Ca2Ni2GaC (space group Immm) / MACE-MPA-0 (machine-learned potential) / volume per atom: 18 Å3/atom
hexagonal In2PTi6 (space group P-62m) / GGA-PBEsol / volume per atom: 17 Å3/atom
tetragonal SiVZr (space group P4/nmm) / r2SCAN meta-GGA / volume per atom: 16 Å3/atom [experiment: volume 16.41 Å³/atom (diffraction)]
W3Ta7 (space group C2/m) / GGA-PBEsol / volume per atom: 17 Å3/atom